First-principles data

We ran r²SCAN on Cs4Pa3O10 in No. 139 (evaluated at temperature T = 300 K) (remark: metallic, and in good metals electrons carry most of the heat; the lattice part leaves out scattering by electrons, so may be too high) and found that its lattice thermal conductivity along the a axis is 4.3 W/m·K, its LTC along the b-axis is 4.3 W/m·K and its κ_lat (c axis) is 0.93 W/m·K. When conduction electrons in ordered Mg0.5Hg0.5Te in No. 31 is calculated with HSE06 with spin–orbit coupling, the Seebeck coefficient at 300 K and a carrier concentration of 1e+18 cm⁻³ is -219 μV K⁻¹, the Seebeck coefficient at 300 K and a carrier concentration of 1e+19 cm⁻³ is -75 μV K⁻¹ and the Seebeck coefficient at 300 K and a carrier concentration of 1e+20 cm⁻³ is -22 μV K⁻¹. When conduction electrons in ordered Mg0.75Hg0.25Se in No. 215 is calculated with HSE06 with spin–orbit coupling, the Seebeck coefficient at 300 K and a carrier concentration of 1e+18 cm⁻³ is -270 μV K⁻¹, the Seebeck coefficient at 300 K and a carrier concentration of 1e+19 cm⁻³ is -104 μV K⁻¹ and the Seebeck coefficient at 300 K and a carrier concentration of 1e+20 cm⁻³ is -28 μV K⁻¹. When SrCa2F7 in No. 8 is calculated with r²SCAN, the 46 component of the elastic stiffness tensor in Voigt notation is -2.2 GPa. We ran r²SCAN on Mg2Co3O8 in C2/m and found that its mean bond length at the Mg site for 6-fold coordination is 2.100 Å. We ran r²SCAN on BaAl2GeS6 in No. 1 and found that its 3p orbital population per S atom (occupied states) is 4.8 and its occupied S 3p band center relative to the valence band maximum is -1.93 eV. We ran HSEsol on Zn4GeSe5 in I4 and found that its lowest Γ-point phonon frequency excluding acoustic modes (imaginary reported as negative) is 62.57 cm^-1. When TiRhPdZn in No. 216 is calculated with r²SCAN, the Ti 3d partial density of states at the Fermi level per eV per Ti atom is 1.21, the Rh 4d partial density of states at the Fermi level per eV per Rh atom is 0.62, the Pd 4d partial density of states at the Fermi level per eV per Pd atom is 0.49 and the Zn 3d partial density of states at the Fermi level per eV per Zn atom is 0.011. We ran r²SCAN on YRh2B2C in No. 139 and found that its pressure derivative of the highest mode frequency is 7.4 cm-1/GPa, its Gruneisen parameter of the highest phonon mode is 1.24, its lowest mode Grüneisen constant from 50 cm-1 upwards is 1.24 and its K_0 is 214 GPa. When a random alloy of Co0.5Fe0.5Al in Pm-3m is calculated with r²SCAN, the formation enthalpy is -0.35 eV per atom. We ran r²SCAN on ZrRhCuAl in No. 216 and found that its ratio of absorption cross-section to particle volume for a small sphere suspended in water at wavelengths of 400 to 700 nm is 12 μm²/μm³ and its ratio of absorption cross-section to particle volume for a small sphere suspended in water at wavelengths of 700 to 1350 nm is 6.8 μm²/μm³. When Zr2IrGa2 in P4/mnc is calculated with r²SCAN, the rigidity modulus is 97.6 GPa, the elastic modulus is 239 GPa, the ν is 0.23, the mass density is 9.73 g/cm3, the bulk modulus −V(∂P/∂V) is 145 GPa and the universal anisotropy index A^U is 0.11. We ran r2SCAN+U on rhombohedral FeF3 in R-3c and found that its Fe c-axis RMS displacement at 298 K is 0.077 Å, its r.m.s. amplitude of thermal vibration of Fe transverse to the c-axis at T = 298 K is 0.081 Å, its F c-axis RMS displacement at 298 K is 0.116 Å and its r.m.s. amplitude of thermal vibration of F transverse to the c-axis at T = 298 K is 0.113 Å. In the lab, unstrained Mg3Sb2 (P-3m1) shows a volume of 26.18 Å³/atom (diffraction). When Mg3Sb2 in P-3m1 (+0.5% uniaxial strain along [0001]) is calculated with PET-OMat-S (machine-learned potential), the volume is 26.6 Å³ per atom. When a fluorine atom occupying a sulfur lattice site in HfP2S6 in No. 43 (16b site (0.01, 0.27, 0.33)) is calculated with HSE, the (+1/-1) transition level above the valence band is 1.35 eV and the (+1/-1) transition level below the conduction band is 1.90 eV. We ran r²SCAN on SrTe3O8 in No. 84 and found that its convex hull distance ΔE_hull is 0.0 meV atom⁻¹, its cohesive energy per atom is 4.15 eV per atom, its mass density is 6.21 g/cm3 and its heat of formation with spin-orbit effects included is -1.518 eV per atom. When HfFeSb in No. 189 is calculated with r²SCAN, the Drude plasma energy ħΩ_p is 1.71 eV, the rms electron group velocity at E_F is 2.21 ×10⁵ m/s, the product of resistivity and mean free path is 39.6 ×10⁻¹⁶ Ω m², the smallest principal plasma frequency is 1.26 eV, the largest principal plasma frequency is 2.38 eV and the product of resistivity and electron mean free path along the most favourable axis is 22.1 ×10⁻¹⁶ Ω m². We ran r²SCAN on a-SiTeOx (Si:Te = 22:78) (remark: a learned potential made the glass) and found that its ε_s is 16.931. We ran r2SCAN+rVV10 on MnSbS2Br in No. 12 (evaluated at temperature T = 300 K) and found that its median group velocity of heat-carrying phonons along the direction of lowest thermal conductivity is 1.3 km s⁻¹ and its median lifetime of phonons carrying heat along the worst-conducting direction is 15 ps. When Ba3EuBr8 in No. 139 is calculated with r2SCAN+rVV10, the electron effective mass is 0.66 mₑ. We ran r2SCAN+rVV10 on Tl3La2HoTe6 in No. 12 and found that its electron effective mass is 0.84 mₑ. When VRh3 in Pm-3m (-1.5% uniaxial strain along [111]) is calculated with PBEsol+DMFT, the largest paramagnetic-state d-shell local moment at long times is 0.127 Bohr magnetons, the maximum equal-time d-shell moment is 1.853 Bohr magnetons and the quasiparticle mass renormalisation is 1.198. When BiMgTaO5 in Pbca is calculated with r²SCAN, the electron effective mass is 1.00 mₑ. We ran r²SCAN on cubic perovskite BaOsO3 and found that its formation enthalpy is -1.90 eV per atom.